First-principles data

According to r2SCAN meta-GGA, Mn₂Ir₂Au₂Al (I4/mmm) has a net magnetic moment of 0.0 μB per atom. At the r2SCAN+rVV10 level, BaSrMgP2 (Cmc21) shows a rms displacement along one axis at 298 K (Ba) of 0.109 Å, a rms displacement along one axis at 298 K (Sr) of 0.097 Å, a rms displacement along one axis at 298 K (Mg) of 0.101 Å and a rms displacement along one axis at 298 K (P) of 0.096 Å. According to r2SCAN+rVV10 with HSE06 band edges, a Ba vacancy in Ba₄In₂Te₂Se₅ (P4/mbm) (site 4g at 0.15 0.66 0, in the growth that favours it most) (remark: further charges may be stable) has a formation energy with Fermi level at valence band top (charge 0) of 1.87 eV, a formation energy with Fermi level at valence band top (charge -1) of 2.34 eV and a formation energy with Fermi level at valence band top (charge -2) of 3.29 eV. According to r2SCAN meta-GGA, Cu₂MnSn (100) (Fm3̄m) (top layer half a layer of Cu, then MnSn) has a moment within spheres of topmost atoms (Mn) of 4.03 μB. At the r2SCAN meta-GGA level, CaY₄Ag₅ (P4/mmm) shows a states at the Fermi level per eV per atom of its element (Ca 3d) of 0.51, a states at the Fermi level per eV per atom of its element (Y 4d) of 0.85 and a states at the Fermi level per eV per atom of its element (Ag 4d) of 0.053. According to r2SCAN meta-GGA, IrZnSn (P4/nmm) has a states at Fermi level with spin-orbit coupling of 0.27 per eV per atom. Experimentally, FeAl (Pm-3m) has an ordered moment of 0 μB (for Fe). At the vdW-DF3-opt2 level, B2 FeAl shows a spin moment of Fe of 0.69 μB. At the r2SCAN meta-GGA level, ZrAu₂ (I4/mmm) shows a largest spin moment within a sphere of 0.22 μB. At the r2SCAN shifted to the HSE06 gap level, NaBiCrMoO₈ (I4̄) shows a refractive index at long wavelengths of 2.32, an electronic permittivity of 5.40, a refractive index at 589 nm of 2.47, a birefringence at long wavelengths of 0.124, a birefringence at 589 nm of 0.187 and a Abbe number of 10. According to r2SCAN meta-GGA, Ca₃RhSn (Fmmm) has an interband ε2 (0.5 eV) of 26, an interband ε2 (0.75 eV) of 18, an interband ε2 (1 eV) of 21, an interband ε2 (1.25 eV) of 23, an interband ε2 (1.5 eV) of 27 and an interband ε2 (2 eV) of 17. According to r2SCAN+D3(BJ)-ATM, KSr₂Nb₃O₁₀ (P4/mmm) has a mean electron effective mass of 0.44 electron masses. According to r2SCAN meta-GGA, SrCu₈P₄ (I4/m) has an elastic constant (C16) of 0.8 GPa. According to r2SCAN meta-GGA, Ni₃Pd₂Cu₃ (P4mm) has a formation energy of 0.0 eV per atom. At the r2SCAN+rVV10 level, SnIr₂O₆ (Pmn2₁) (remark: the magnetic order is undecided) shows a largest atomic moment of 0.22 μB, a magnetisation of 0.01 T, a size of the spin polarisation at Fermi level of 1 % and a lead of parallel spins over the best other order of 0.0 meV per magnetic atom. At the AM05 level, Pt₄AuCu (110) (P4/mmm) (9.8 Å film) shows a calculated band gap of 0.0 eV. According to r2SCAN meta-GGA, Ca₂IrSn₂ (C2/m) has an interband ε2 (3 eV) of 8.9 and an interband ε2 (5 eV) of 6.6. According to HSE06 with spin-orbit coupling, AgZnGaTe₃ (C222₁) has an excess of the least direct gap over the band gap by HSE06 with spin-orbit coupling of 0.00 eV and a narrowing of HSE06's band gap by spin-orbit coupling of 0.26 eV. According to r2SCAN meta-GGA, Ba7Ge3N2 (Cmmm) has a calculated band gap of 0.0 eV. According to r2SCAN meta-GGA, Nb₄Fe₂C (Fd3̄m) has a states at the Fermi level per eV per atom of its element (Nb 4d) of 0.62, a states at the Fermi level per eV per atom of its element (Fe 3d) of 0.69 and a states at the Fermi level per eV per atom of its element (C 2p) of 0.070. According to DFT (PBEsol), Zr2NiAl (Pmm2) has a lowest optical phonon at the zone centre (negative if imaginary) of 82.52 cm⁻¹. According to HSE06 hybrid DFT, Ca on Hf's site next to Sr on Hf's site in monoclinic HfO2 (P21/c) (remark: the host may rearrange around Ca_Hf–Sr_Hf(0); the host may rearrange around Ca_Hf(0); the host may rearrange around Sr_Hf(+2)) has a binding energy (positive if they attract) (Fermi level at the host's own trapped hole's level) of -0.15 eV. At the AM05 level, L12 Co₃Pt shows a lowest optical phonon at the zone centre (negative if imaginary) of 124.1 cm⁻¹. According to PET-MAD-S 1.6 (machine-learned potential), Ga2AsBi (I-42d) (on the lattice of Al2AsBi) (remark: without LO-TO splitting) has a highest zone-center phonon frequency of 241 cm⁻¹. According to r2SCAN meta-GGA, ScNb₄Ru₅ (P4/mmm) has a volume of 16 Å³ per atom. According to r2SCAN meta-GGA, Hf₃NiIr₂Ga₂Al (Amm2) has a quadrupole coupling size (Ga) of 18.3 MHz, a highest NQR line (Ga) of 9.77 MHz, a field gradient Vzz (Al) of 1.23 ×10²¹ V/m², a field gradient's asymmetry (Al) of 0.75, a quadrupole coupling size (Al) of 4.35 MHz and a highest NQR line (Al) of 1.20 MHz. At the r2SCAN+rVV10 level, TiP₂S₈ (P4̄n2) (at 300 K) shows a cubic forces at classical thermal displacements percent of harmonic of 17, a four phonon percent of heat carrying phonons scattering of 10 and a tunnelling percent of conductivity of 19. According to r2SCAN+rVV10, MgNi₅As₄ (P4₁) has a volume of 14 Å³ per atom. According to r2SCAN meta-GGA, tetragonal SiS2 (I-42d) has a strongest Raman line of 315 cm-1, a strongest Raman line percent of area of 66, a strongest Raman line efficiency of 850 ×10⁻⁹ per cm per sr, a total Raman efficiency of 1300 ×10⁻⁹ per cm per sr and a mean electronic permittivity of 4.85. At the HSE06+SOC level, hole transport in BiSbTe₃ (P2/m) shows a Seebeck coefficient at 600 K (doping 1e+18 per cm³) of 51 μV/K, a Seebeck coefficient at 600 K (doping 1e+19 per cm³) of 145 μV/K and a Seebeck coefficient at 600 K (doping 1e+20 per cm³) of 173 μV/K. According to r2SCAN meta-GGA, Sr₂Sn₃O₈ (P6₃mc) (remark: without LO-TO splitting) has a highest zone-center phonon frequency of 650 cm⁻¹. Experiment gives Nb (Im-3m) a cohesive energy of 720.7 kJ/mol. Experiment gives Nb (cubic, Im-3m) a density of 8.55 g/cm³. According to r2SCAN meta-GGA, Nb (Pm3̄n) has a density of 8.34 g/cm³, an energy above competing phases of 103 meV/atom, a cohesive energy of 6.33 eV/atom and a states at Fermi level of 1.29 per eV per atom. At the DFT (PBEsol) level, Nb₂TiC₃ (C2/m) shows a density of states within about 0.4 eV of the Fermi level of 0.336 states/eV per atom.